tetragonal Li$_3$BaPd [#139] by the learned potential PET-MAD, at its own relaxed structure and not DFT's => equilibrium volume predicted by a machine-learned interatomic potential 23.63 Å³/atom, ML-potential energy of formation for structures optimised with the same potential -0.257 eV/atom, MLIP energy above competing phases (MLIP-relaxed structures) 1 meV per atom
monoclinic Ba$_3$Sr$_2$Fe$_3$O$_{12}$ [#12] by the learned potential PET-OMATPES, at its own relaxed structure and not DFT's => equilibrium volume predicted by a machine-learned interatomic potential 15.08 Å³/atom, ML-potential energy of formation for structures optimised with the same potential -2.210 eV/atom, MLIP energy above competing phases (MLIP-relaxed structures) 121 meV per atom
Tb2Ru2CuGe [C2/m] by the learned potential PET-OMat, at its own relaxed structure and not DFT's => equilibrium volume predicted by a machine-learned interatomic potential 17.70 Å³/atom, ML-potential energy of formation for structures optimised with the same potential -0.430 eV/atom, MLIP energy above competing phases (MLIP-relaxed structures) 71 meV per atom
RbPbCl3 [Pmc21] by the learned potential PET-MAD, at its own relaxed structure and not DFT's => equilibrium volume predicted by a machine-learned interatomic potential 30.72 Å³/atom, ML-potential energy of formation for structures optimised with the same potential -1.726 eV/atom, MLIP energy above competing phases (MLIP-relaxed structures) 42 meV per atom
orthorhombic Li$_4$LaGe$_2$ [#65] by the learned potential PET-MAD, at its own relaxed structure and not DFT's => equilibrium volume predicted by a machine-learned interatomic potential 19.31 Å³/atom, ML-potential energy of formation for structures optimised with the same potential -0.492 eV/atom, MLIP energy above competing phases (MLIP-relaxed structures) 74 meV per atom
hexagonal Sc$_2$BBr [#194] by the learned potential PET-MAD, at its own relaxed structure and not DFT's => equilibrium volume predicted by a machine-learned interatomic potential 18.80 Å³/atom, ML-potential energy of formation for structures optimised with the same potential -1.005 eV/atom, MLIP energy above competing phases (MLIP-relaxed structures) 59 meV per atom
monoclinic Na$_4$P$_2$O$_7$ [#5] by the learned potential PET-MAD, at its own relaxed structure and not DFT's => equilibrium volume predicted by a machine-learned interatomic potential 13.03 Å³/atom, ML-potential energy of formation for structures optimised with the same potential -2.380 eV/atom, MLIP energy above competing phases (MLIP-relaxed structures) 46 meV per atom; vs measured: Na4P2O7 (P212121): volume 13.09 Å³/atom (diffraction); Na4P2O7 (rhombic, P212121): formation enthalpy -3166 kJ/mol (298 K)
orthorhombic AcInGe [#63] by the learned potential PET-MAD, at its own relaxed structure and not DFT's => equilibrium volume predicted by a machine-learned interatomic potential 30.65 Å³/atom, ML-potential energy of formation for structures optimised with the same potential -0.539 eV/atom, MLIP energy above competing phases (MLIP-relaxed structures) 87 meV per atom
tetragonal Ti$_2$Tc [#139] by the learned potential PET-MAD, at its own relaxed structure and not DFT's => equilibrium volume predicted by a machine-learned interatomic potential 15.83 Å³/atom, ML-potential energy of formation for structures optimised with the same potential -0.463 eV/atom, MLIP energy above competing phases (MLIP-relaxed structures) -20 meV per atom